Computed values

| formula | space group | system | lab value | functional | result |
|---|---|---|---|---|---|
| orthorhombic CoN2O2I | Pnma, No. 62 | - | a = 10.58, b = 3.86, c = 12.66 Å (diffraction, on the paper's own axes) | r2SCAN+D3(BJ) | lattice constant a 10.36 Å; length of lattice vector b 3.828 Å; unit-cell edge length c 12.48 Å |
| rhombohedral AuOF | R-3, No. 148 | F vacancy (V_F), Δμ from equilibrium with the host's decomposition products | - | r2SCAN with HSE06 band edges | defect formation energy at mid-gap 1.05 eV |
| SrCrNpO6 | P-31c | - | - | r²SCAN | VB effective density of states at room temperature 5.2e+19 cm^-3; spacing between the uppermost valence band and the next one of like spin 0.03 eV; absolute energy difference between the majority- and minority-spin VBMs 1.07 eV |
| monoclinic La4SbTe2Se | P2/m, No. 10 | - | - | r2SCAN+rVV10 | La rms displacement from equilibrium along a, ⟨u_a²⟩^(1/2), at 298 K 0.096 Å; rms displacement of La along the b axis at 298 K 0.095 Å; root-mean-square displacement of lanthanum along the c axis at 298 K 0.095 Å; Sb rms displacement from equilibrium along a, ⟨u_a²⟩^(1/2), at 298 K 0.087 Å; rms displacement of Sb along the b axis at 298 K 0.086 Å; root-mean-square displacement of antimony along the c axis at 298 K 0.090 Å |